DFT results

hybrid DFT (HSE06) run on orthorhombic K1 Se6 U2 [Pnma, #62] finished: theoretical electronic band gap = 1.56 eV
DFT (r2SCAN) run on monoclinic B4 Ba1 Bi2 O10 [P2_1/c, #14] finished: average volume per atom = 11.6 Å³ per atom
r2SCAN+rVV10 run on orthorhombic Ba1 S2 Se1 Zr1 [Pnma, #62] finished: net spin moment = 0.00 μB per atom
DFT (PBEsol) run on body-centered cubic lanthanum, at 2 GPa finished: average volume per atom = 32.8 Å³ per atom [experiment: La (Fm-3m) at ambient pressure: volume 37.13 Å³/atom (diffraction)]
DFT (r2SCAN) run on trigonal Au4 Ba3 Ca2 Mg2 [P-3m1, #164] finished: electric field gradient (EFG) Vzz at calcium nuclei = 0.90 ×10²¹ V/m², ηQ(Ca) = 0.00, magnitude of the Ca quadrupole coupling constant = 0.887 MHz, frequency of the uppermost Ca NQR line = 0.190 MHz, electric field gradient (EFG) Vzz at magnesium nuclei = 2.11 ×10²¹ V/m², ηQ(Mg) = 0.00
r2SCAN+U run on CsTl2PuCl6 [P21/c] finished: depth of the other spin channel's band edge below the valence band maximum = 1.13 eV, energy separation between the spin-up and spin-down conduction band minima = 1.42 eV
DFT (r2SCAN) run on rhombohedral Au2 Mg2 Sr1 Zn2 [R-3m, #166] finished: average volume per atom = 21.6 Å³ per atom
r2SCAN+U run on monoclinic Mn5 O22 P6 [P2_1/c, #14] finished: DOS at the Fermi level = 0.11 per eV per atom
Stillinger-Weber (force field) run on monoclinic Hg3 Te4 Zn1 [Pm, #6], -1.2% uniaxial strain along [100] finished: lowest zone-centre optic mode frequency (negative when imaginary) = 39.08 cm-1
r2SCAN+rVV10 run on hexagonal Cu1 K1 Se1 [P6_3/mmc, #194] finished: theoretical electronic band gap = 0.64 eV
r2SCAN+rVV10 run on cubic LaSb(100)/tetragonal ScVO4(110) junction finished: d_min (film–substrate) = 2.44 Å, interfacial dipole energy = -1.46 eV
DFT (r2SCAN) run on cubic Hf1 Pd7 [Fm-3m, #225], at 3 GPa finished: average volume per atom = 15.2 Å³ per atom
r2SCAN+rVV10 run on monoclinic Ac1 Na3 Te6 Y2 [C2/m, #12] finished: mean Na Bader volume = 10.3 Å^3, mean Y Bader volume = 16.7 Å^3, mean Ac Bader volume = 26.7 Å^3, mean Te Bader volume = 50.6 Å^3
DFT (r2SCAN) run on η2-CuAl [C2/m, #12], Te as a dilute alloying solute (remark: it replaces Al) finished: enthalpy of solution at saturation = 2.60 eV, solute relaxation volume = 12.0 Å³ per solute atom
DFT (r2SCAN) run on rhombohedral Au2 B1 P1 Pd6 [R-3, #148] finished: R at λ = 450 nm = 52 %, R at λ = 550 nm = 54 %, R at λ = 633 nm = 55 %, R at λ = 650 nm = 55 %
DFT (r2SCAN) run on glassy Hf16.67Si16.67O66.67, niobium substitutional on hafnium, mean over sites, Fermi level at the valence band's top, against bcc Nb and hcp Hf (remark: the same calculation in HSE06 failed its lab check; a learned potential made the glass) finished: E_f (q = +1) = 0.19 eV, E_f (q = 0) = 3.32 eV, E_f (q = -1) = 7.35 eV
r2SCAN + SOC run on monoclinic Ag2 B2 Hf1 O6 [C2/m, #12], electron transport finished: max. power factor/τ (T = 300 K) = 2.8 ×10¹⁰ W/(m K² s), max. power factor/τ (T = 600 K) = 7.7 ×10¹⁰ W/(m K² s), max. power factor/τ (T = 900 K) = 14 ×10¹⁰ W/(m K² s)
DFT (r2SCAN) run on tetragonal In4 Rh5 Ta1 [P4/mmm, #123] finished: modulus of elasticity in shear = 59.6 GPa, modulus of elasticity in tension = 160 GPa, Poisson's ratio (μ) = 0.34, D_calc = 11.7 g/cm³, bulk modulus (K) = 166 GPa, A^U = 1.0
r2SCAN+U run on NiB2O4 [C2/c] finished: elastic constant C46 = -19.1 GPa
DFT (r2SCAN) run on La12In3Ga [P4/mmm] finished: net magnetization = 0.062 T, P(EF) = 14 %
PBEsol + SOC run on hexagonal In1 Pt1 Sc1 [P-62m, #189] finished: phonon cutoff energy = 29 meV
DFT (r2SCAN) run on tetragonal Mg1 Pt2 Sb2 Zr1 [I-42d, #122] finished: energy separation between the two highest valence bands = 0.15 eV
r2SCAN+D3(BJ) run on orthorhombic vanadium oxydifluoride (VOF2) [Imm2, #44], free-standing 2D crystal, 1 layer finished: cleaving energy = 0.29 J/m2
hybrid DFT (HSE06) run on orthorhombic K3 O2 Pd1 [Pnnm, #58] finished: largest magnitude of the magnetisation integrated over one Pd-centred atomic sphere = 0.51 μB, largest magnitude of the magnetisation integrated over one O-centred atomic sphere = 0.21 μB
r2SCAN+rVV10 run on TiAl(101)/MoB2(10−14) interface (remark: this method failed its lab check) finished: ideal work of separation (W_sep) = 3.77 J/m2, min(W_sep, 2γ_metal) = 3.77 J/m2, θc = 33 degrees
DFT (r2SCAN) run on MnPd4Ag [C2/m] finished: shortest Mn–Pd distance = 2.73 Å, shortest Pd–Ag distance = 2.75 Å
DFT (r2SCAN) run on orthorhombic Mn2 Ni1 P2 V1 [Pmc2_1, #26] finished: modulus of elasticity in shear = 89.7 GPa, modulus of elasticity in tension = 215 GPa, Poisson's ratio (μ) = 0.20, D_calc = 6.37 g/cm³, bulk modulus (K) = 118 GPa, A^U = 0.22
DFT (r2SCAN) run on rhombohedral Ca5 Ni2 S12 Sr3 [R32, #155] finished: direction-averaged hole mass mh (harmonic mean) = 0.706 m_e
DFT (r2SCAN) run on tetragonal GeP [I4mm] finished: electron-phonon interaction constant λel-ph = 0.36, Σλ_ν/λ for the three lowest phonon branches (ν = 1–3) = 46 %, superconducting Tc = 0.16 K, anisotropic superconducting transition temperature = 0.23 K, critical temperature Tc estimated with McMillan's equation = 0.18 K, Allen-Dynes superconducting critical temperature = 0.19 K
RPBE run on tetragonal Mn1 Ni2(116) surface [I4_1/amd, #141] finished: RPBE adsorption energy of O = -0.57 eV, CO adsorption energy (RPBE) = -1.49 eV, RPBE-calculated ΔE_ads(O) − ΔE_ads(CO) = 0.92 eV
r2SCAN with HSE06 band edges run on cubic Cu3 Sb4 Tb3 [I-43d, #220], antisite copper on the terbium sublattice, in the growth that favours it most (remark: further charges may be stable) finished: formation energy at the VBM for charge state 0 = 1.99 eV, formation energy at the VBM for charge state -1 = 2.00 eV, formation energy at the VBM for charge state -2 = 2.06 eV
DFT (PBEsol) run on tetragonal Ga1 In1 N4 Sc2 [P4mm, #99] finished: E_form = -1.01 eV per atom